When Mo4Y2O15 (P21/c) is measured, the band gap is 3.5 eV (monoclinic, powder, UV-vis diffuse reflectance). We ran r2SCAN meta-GGA on Mo4Y2O15 (P2_1/c) and found that its non-SOC r2SCAN band gap is 3.76 eV. When BaZnV2O7 (barium zinc pyrovanadate) (P2_1/c) is calculated with r2SCAN meta-GGA, the non-SOC r2SCAN band gap is 3.52 eV. When Zn2CdMgS4 (I-42m) is calculated with r2SCAN meta-GGA, the non-SOC r2SCAN band gap is 2.62 eV. When C15H12N4OS (P-1) is calculated with r2SCAN meta-GGA, the non-SOC r2SCAN band gap is 2.87 eV. When ZrBaTe3 (Pnma) is calculated with r2SCAN meta-GGA, the non-SOC r2SCAN band gap is 0.17 eV. We ran r2SCAN meta-GGA on ZnPo (zinc polonide) (F-43m) and found that its non-SOC r2SCAN band gap is 0.20 eV. We ran r2SCAN meta-GGA on BeZn3S4 (P-43m) and found that its non-SOC r2SCAN band gap is 3.39 eV. When Ba3WO6 (tribarium tungstate) (P2_1/c) is calculated with r2SCAN meta-GGA, the non-SOC r2SCAN band gap is 3.28 eV. When (NH4)3Ta2(NH)3Cl7 (Cmcm) is calculated with r2SCAN meta-GGA, the non-SOC r2SCAN band gap is 2.59 eV. We ran r2SCAN meta-GGA on trigonal lithium hexafluorozirconate and found that its non-SOC r2SCAN band gap is 7.50 eV. We ran r2SCAN meta-GGA on Sc2(TeO3)3 (P21/c) and found that its non-SOC r2SCAN band gap is 3.79 eV. Experimentally, Sr2MgSi2O7 (P-421m) has an optical gap of 7.0 eV (roughly, between 10 K and room temperature, from the excitation spectra of Eu²⁺). When Sr-åkermanite (strontium magnesium disilicate) is calculated with r2SCAN meta-GGA, the non-SOC r2SCAN band gap is 5.26 eV. We ran r2SCAN meta-GGA on Bi2CsBr7 (P-1) and found that its non-SOC r2SCAN band gap is 3.21 eV. When SnO (P4/nmm) is measured, the band gap is 0.7 eV (indirect, approximate). When SnO (tin monoxide) (Pca2_1) is calculated with r2SCAN meta-GGA, the non-SOC r2SCAN band gap is 1.91 eV. Experiment gives Al2Te3 (phase not stated) a band gap of 2.5 eV. When beta-aluminum telluride (P2_1/c) is calculated with r2SCAN meta-GGA, the non-SOC r2SCAN band gap is 2.12 eV. When ZrBa2Te2S2 (I4/mmm) is calculated with r2SCAN meta-GGA, the non-SOC r2SCAN band gap is 0.24 eV. We ran r2SCAN meta-GGA on C16H13IN2S (P-1) and found that its non-SOC r2SCAN band gap is 2.74 eV. We ran r2SCAN meta-GGA on Cs2KBO3 (C2) and found that its non-SOC r2SCAN band gap is 3.11 eV. In experiments on Li0.5Ag0.5GaSe2 (alloy, I-42d), the band gap is 2.2 eV. We ran r2SCAN meta-GGA on Ga2AgLiSe4 (I-4) and found that its non-SOC r2SCAN band gap is 1.78 eV. When PaYSr2As4 (P2/m) is calculated with r2SCAN meta-GGA, the non-SOC r2SCAN band gap is 0.61 eV. We ran r2SCAN meta-GGA on Ga2Te2S (Cc) and found that its non-SOC r2SCAN band gap is 0.71 eV. We ran r2SCAN meta-GGA on Na2RbSbBr6 (R3) and found that its non-SOC r2SCAN band gap is 3.50 eV. We ran r2SCAN meta-GGA on Sr4N2BrCl (P2/m) and found that its non-SOC r2SCAN band gap is 2.22 eV. We ran r2SCAN meta-GGA on Sc3OCl7 (P3m1) and found that its non-SOC r2SCAN band gap is 3.88 eV. When CuAsO4 (C2/c) is calculated with r2SCAN meta-GGA, the non-SOC r2SCAN band gap is 1.30 eV. When SrSe3 (Pc) is calculated with r2SCAN meta-GGA, the non-SOC r2SCAN band gap is 0.73 eV.